Computed values

Q: What does PBEsol+DMFT give for NbZr3C4 (Pmmm)?
A: The Sommerfeld coefficient is 4.400 mJ/(mol K²).

Q: What does PBEsol+DMFT give for MnP-type nickel monosilicide (NiSi) (+1.5% biaxial strain in the (001) plane)?
A: The Sommerfeld coefficient is 1.256 mJ/(mol K²).
In experiments on unstrained NiSi (Pnma), the Sommerfeld coefficient is 1.73 mJ/(mol K²).

Q: What does PBEsol+DMFT give for Ni2As (P4/nmm)?
A: The Sommerfeld coefficient is 7.944 mJ/(mol K²).

Task: estimate the PBEsol+DMFT result for BaTiP2 (R-3m) (on the lattice of BaZrP2).
Answer: Sommerfeld coefficient 2.072 mJ/(mol K²)

Q: What does PBEsol+DMFT give for the (110) surface of VMn2As (Fm-3m) (4.0 Å film)?
A: The Sommerfeld coefficient is 43.72 mJ/(mol K²).

Q: What does PBEsol+DMFT give for ZrMoSe2Te2 (P2/m)?
A: The Sommerfeld coefficient is 15.012 mJ/(mol K²).

Q: What does PBEsol+DMFT give for Ni2Ga2Se5 (P-3m1)?
A: The Sommerfeld coefficient is 20.988 mJ/(mol K²).

Task: estimate the PBEsol+DMFT result for TaCo (Pnma).
Answer: Sommerfeld coefficient 3.698 mJ/(mol K²)

Q: What does PBEsol+DMFT give for Co4LiGaGe2 (P4/mmm) (1 + 1 superlattice)?
A: The Sommerfeld coefficient is 15.592 mJ/(mol K²).

Task: estimate the PBEsol+DMFT result for the (100) surface of CoNiCu (P4/nmm) (4.9 Å film).
Answer: Sommerfeld coefficient 59.97 mJ/(mol K²)

Task: estimate the PBEsol+DMFT result for BaMnP (P4/nmm).
Answer: Sommerfeld coefficient 31.41 mJ/(mol K²)

Task: estimate the PBEsol+DMFT result for the (101) surface plane of Sc3RhCo2 (P4/mmm) (8.9 Å film).
Answer: Sommerfeld coefficient 21.432 mJ/(mol K²)

Task: estimate the PBEsol+DMFT result for Ta5Nb2 (R-3m).
Answer: Sommerfeld coefficient 22.603 mJ/(mol K²)

Q: What does PBEsol+DMFT give for Zr2Mo2C3 (R-3m)?
A: The Sommerfeld coefficient is 7.497 mJ/(mol K²).

Task: estimate the PBEsol+DMFT result for ZrNb2Si2C5 (P3m1).
Answer: Sommerfeld coefficient 10.44 mJ/(mol K²)

Q: What does PBEsol+DMFT give for HfZrNb2Sn2 (Fmm2)?
A: The Sommerfeld coefficient is 9.072 mJ/(mol K²).

Task: estimate the PBEsol+DMFT result for Co2NiPd (P2_1/m).
Answer: Sommerfeld coefficient 98.36 mJ/(mol K²)

Task: estimate the PBEsol+DMFT result for CrB-type vanadium monoboride (VB) (Cmcm).
Answer: Sommerfeld coefficient 1.780 mJ/(mol K²)

Q: What does PBEsol+DMFT give for Nb4WCN4 (P-6m2)?
A: The Sommerfeld coefficient is 7.36 mJ/(mol K²).

Task: estimate the PBEsol+DMFT result for Li2MoTe4 (I-42m) (at 4 GPa).
Answer: Sommerfeld coefficient 0.616 mJ/(mol K²)

Q: What does PBEsol+DMFT give for NiVO4 (P2/c) (at 4.5 GPa)?
A: The Sommerfeld coefficient is 31.302 mJ/(mol K²).

Task: estimate the PBEsol+DMFT result for Hf4MoPd (P4/mmm).
Answer: Sommerfeld coefficient 18.462 mJ/(mol K²)

Task: estimate the PBEsol+DMFT result for NiAu2Sn4 (C2/m).
Answer: Sommerfeld coefficient 7.357 mJ/(mol K²)

Task: estimate the PBEsol+DMFT result for VSiC2 (R3m).
Answer: Sommerfeld coefficient 6.288 mJ/(mol K²)

Task: estimate the PBEsol+DMFT result for Ti3InO (Pm-3m).
Answer: Sommerfeld coefficient 32.930 mJ/(mol K²)

Q: What does PBEsol+DMFT give for RuIrCo (P3m1) (at 4 GPa)?
A: The Sommerfeld coefficient is 18.603 mJ/(mol K²).

Task: estimate the PBEsol+DMFT result for YCoAl5 (P4/mmm).
Answer: Sommerfeld coefficient 4.627 mJ/(mol K²)

Task: estimate the PBEsol+DMFT result for NbV2Si (Ama2).
Answer: Sommerfeld coefficient 16.852 mJ/(mol K²)

Task: estimate the PBEsol+DMFT result for NbAu4 (I4/mmm).
Answer: Sommerfeld coefficient 6.435 mJ/(mol K²)

Q: What does PBEsol+DMFT give for Hf3NbS8 (R-3m)?
A: The Sommerfeld coefficient is 13.56 mJ/(mol K²).

Q: What does PBEsol+DMFT give for NbVSe5 (C2)?
A: The Sommerfeld coefficient is 9.688 mJ/(mol K²).

Task: estimate the PBEsol+DMFT result for SrCoAl2 (P2_1/m).
Answer: Sommerfeld coefficient 7.656 mJ/(mol K²)